First-principles data

[r2SCAN] BaNd2CuO5 (P4/mbm), (212) surface (remark: may be polar): surface energy = 1.24 J/m2
[r2SCAN] intermetallic Zr₄CoAg (P4/mmm, tetragonal): lowest zone-centre optic mode frequency (negative when imaginary) = 75.67 cm^-1
[r2SCAN+rVV10] (NO₂)₂(S₃O₁₀) (Cc, monoclinic): average volume per atom = 13.1 Å³ per atom [lab value: volume = 13.88 Å³/atom (diffraction)]
[r2SCAN+rVV10 with HSE06 band edges] TlCl(110) with a Pt(110) overlayer, coincidence cell 2 (remark: this method failed a lab check: a barrier's change between two metals on one substrate): electron barrier height = 0.824 eV, hole barrier height = 1.44 eV